Compound, Space group, System, measured, Theory, Remark, Surface electron affinity (semilocal DFT) [eV], Surface ionization potential (semilocal DFT) [eV]
Bi2O2Se, I4/mmm, (001) surface, "Bi2O2Se (I4/mmm): surface ionisation energy = 5.1 eV (n-type, valence band level)", r2SCAN+rVV10, about 1.2 eV less on a face of like energy, 4.79, 5.66
1T-ZrSe2, P-3m1, (0001) surface, "ZrSe2 (P-3m1): surface electron affinity = 5.02 eV ((001) face, photoemission threshold minus known band gap), surface ionisation energy = 6.12 eV (single crystal, (001) face, photoemission)", r2SCAN+rVV10, -, 5.29, 5.88